compound; symmetry; system; theory; remark; result; lab value
hexagonal La₂O₃; -; interstitial oxygen; HSE06; -; "(0/2-) transition level above the valence band 2.29 eV; (0/2-) transition level below the conduction band 3.01 eV"; -
Cs2SiSe2S; C2/m; -; r2SCAN+rVV10; -; "electric field gradient (EFG) V_zz at silicon nuclei -2.85 ×10²¹ V/m²; silicon electric field gradient (EFG) asymmetry parameter 0.85; electric field gradient (EFG) V_zz at sulfur nuclei -12.4 ×10²¹ V/m²; sulfur electric field gradient (EFG) asymmetry parameter 0.57; modulus of the sulfur nuclear quadrupole coupling e²Qq/h 20.7 MHz; highest S NQR frequency 10.9 MHz"; -
IrMnYSi₂; I4̄m2, #119; -; r2SCAN; -; "electric field gradient (EFG) V_zz at yttrium nuclei -2.56 ×10²¹ V/m²; yttrium electric field gradient (EFG) asymmetry parameter 0.25; modulus of the manganese nuclear quadrupole coupling e²Qq/h 4.49 MHz; highest Mn NQR frequency 1.20 MHz"; -
Ca2AuSb; Fm-3m; -; r2SCAN; -; "theoretical density 6.31 g cm⁻³; E_compound − E_competing phases 48 meV/atom; cohesive energy 3.56 eV atom⁻¹"; -
P63/mmc InGaO3(0001) on Fm-3m CeO2(111); -; -; r2SCAN+rVV10 with HSE06 band edges; -; "barrier height for holes going from the film to the substrate -0.41 eV; barrier height for electrons going from the substrate to the film -0.59 eV"; -
Cu₆BaTe₆S; P2, #3; -; r2SCAN; -; "5p orbital population per Ba atom (occupied states) 6.0; centre of gravity of the occupied Ba 5p states with respect to the Fermi energy -14.07 eV; 3d orbital population per Cu atom (occupied states) 9.8; centre of gravity of the occupied Cu 3d states with respect to the Fermi energy -2.74 eV; 5s orbital population per Te atom (occupied states) 1.8; centre of gravity of the occupied Te 5s states with respect to the Fermi energy -11.90 eV"; -
Mg₂Ba₂GeSi; P4mm, #99; -; r2SCAN; metallic, and in good metals electrons carry most of the heat; "ratio of bulk modulus to shear modulus 1.42; speed of longitudinal sound waves 4.11 km s⁻¹; transverse sound velocity 2.48 km s⁻¹; mean sound velocity v_m 2.74 km s⁻¹; Θ_D 267 K; glass limit of κ_lat 0.54 W/(m K)"; -
LiGeTaO₅; C2/c, #15; -; r2SCAN; -; average volume per atom 12.5 Å3/atom; volume = 12.59 Å³/atom (diffraction)
V₄MgO₁₀; Amm2, #38; -; r2SCAN+U; -; "energy above the ground-state hull 67 meV/atom; theoretical density 3.18 g cm⁻³"; -
Al₂Ru₂LaB; P4/mmm, #123; -; r2SCAN; -; "modulus of the ruthenium nuclear quadrupole coupling e²Qq/h 62.3 MHz; highest Ru NQR frequency 17.5 MHz; electric field gradient (EFG) V_zz at aluminum nuclei -0.43 ×10²¹ V/m²; aluminum electric field gradient (EFG) asymmetry parameter 0.00; modulus of the aluminum nuclear quadrupole coupling e²Qq/h 1.52 MHz; highest Al NQR frequency 0.455 MHz"; -
YPSe₃S; P1̄, #2; -; HSE06; -; computed single-layer band gap 2.51 eV; -
Al₄Y₃La; P4/mmm, #123; -; r2SCAN; -; "modulus of the aluminum nuclear quadrupole coupling e²Qq/h 0.442 MHz; highest Al NQR frequency 0.126 MHz"; -
(101̄0)-oriented La₄CaSi₃O₁₃ surface; P6₃, #173; top layer O, then O and SiO, from the bulk band edges; HSE06; -; conduction band minimum below the vacuum level 1.23 eV; -
CoGdGe; Pnma, #62; -; r2SCAN; -; "electric field gradient (EFG) V_zz at gadolinium nuclei -8.32 ×10²¹ V/m²; gadolinium electric field gradient (EFG) asymmetry parameter 0.80; modulus of the gadolinium nuclear quadrupole coupling e²Qq/h 255 MHz; highest Gd NQR frequency 141 MHz; electric field gradient (EFG) V_zz at cobalt nuclei -4.92 ×10²¹ V/m²; cobalt electric field gradient (EFG) asymmetry parameter 0.79"; -
Ni₀.₇₅Zn₀.₂₅WO₄; P2/c, #13; random mixed crystal; r2SCAN+U; -; heat of formation -1.98 eV atom⁻¹; -
anatase TiO₂; I4₁/amd, #141; nitrogen–vacancy defect pair (N_O–v_O); HSE06; "N_O–v_O(+7) may not be converged; a level of N_O–v_O may be missing"; complex binding energy for Fermi level in the middle of the gap (> 0 is attractive) -0.35 eV; -
zircon-type ZrSiO₄; -; yttrium–vacancy defect pair (Y_Zr–v_O); r2SCAN; -; "complex binding energy for Y_Zr′ + v_O•• ⇌ (Y_Zr–v_O)• (> 0 is attractive) 0.89 eV; complex binding energy for Y_Zr′ + v_O× ⇌ (Y_Zr–v_O)′ (> 0 is attractive) 0.27 eV"; -
PaAcSr₂P₄; P2/m, #10; -; r2SCAN+rVV10; -; "m* of holes at 18° from the normal to (001) 0.29 m0; hole effective mass along [010] 0.75 m0; m_h at 18° to [100] 0.96 m0"; -
Fe₈MnZn₃O₁₆; P4̄m2, #115; -; r2SCAN+U; -; "minimum Zn–O interatomic distance 1.97 Å; minimum Mn–O interatomic distance 2.00 Å; minimum Fe–O interatomic distance 2.03 Å"; -
In₂SrO₄; Pnma, #62; missing oxygen atom, site 4c at 0.48 0.25 0.28, in the growth that favours it most; r2SCAN with HSE06 band edges; further charges may be stable; formation energy with the Fermi level at midgap -0.41 eV; -
Sn₂LiAs₂; R3̄m, #166; -; rev-vdW-DF2; -; "longitudinal sound velocity 3.39 km s⁻¹; shear-wave speed 1.88 km s⁻¹; Θ_D 212 K"; -
Pu₂ThSe₃; C2/m, #12; -; r2SCAN+rVV10; -; "average Bader volume per Th atom 24.0 Å^3; average Bader volume per Pu atom 22.0 Å^3; average Bader volume per Se atom 28.0 Å^3"; -
SnInCl₃; R3c, #161; -; r2SCAN+rVV10; -; "in-plane (ab) hole effective mass 3.4 m0; m*_h,∥c 7.4 m0"; -
Dy2Pd2In; P4/mbm; -; r2SCAN; -; heat of formation -0.96 eV atom⁻¹; -